DFT results

At the r²SCAN level, a C15 LaPt2(111) slab (terminated by a half layer of La over Pt and, on the other side, terminated by a half layer of La over 3 Pt) shows a mean surface energy of 1.33 J/m² and a mean tensile surface stress averaged over directions of 0.9 N/m.

At the r²SCAN with HSE06 band edges level, Ta2Ni on N-terminated diamond(001) (remark: this method failed its lab check) shows an electron barrier of 3.69 eV and a hole barrier of 1.61 eV.

At the r²SCAN+rVV10 with HSE06 band edges level, Mo0.25W0.75Se2 on MoSe2 shows an electron barrier from the lower sheet into the upper of 0.234 eV.

At the r²SCAN level, La5AuS8 (I-4, tetragonal) shows a volume of 23.8 Å³/atom.

At the r²SCAN level, La2Ni2In (P4/mbm, tetragonal) (remark: metallic, and in good metals electrons carry most of the heat) shows an electronic thermal conductivity by Wiedemann Franz at 300 K of 11 W/(m K), a bulk over shear modulus of 2.46, a longitudinal sound speed of 3.70 km/s, a transverse sound speed of 1.90 km/s, a mean sound speed of 2.13 km/s, a Debye temperature of 224 K and a minimum lattice thermal conductivity of 0.52 W/(m K). In the lab, it shows a Debye temperature of 226 K (tetragonal Mo2FeB2 type, single crystal, calorimetric, specific heat).

At the HSE level, TlGaF6 (R-3, rhombohedral) (-1.5% isotropic strain within the (0001) plane) shows a volume of 14.0 Å³/atom.

According to r²SCAN, Y2O2Te (yttrium oxytelluride) (I4/mmm, tetragonal) has a lowest optical phonon at the zone centre (negative if imaginary) of 66.41 cm⁻¹.

According to r²SCAN+rVV10, RhSbSe4 (C2/m, monoclinic) has a bulk over shear modulus of 1.58, a longitudinal sound speed of 3.45 km/s, a transverse sound speed of 2.02 km/s, a mean sound speed of 2.24 km/s, a Debye temperature of 233 K and a minimum lattice thermal conductivity of 0.51 W/(m K).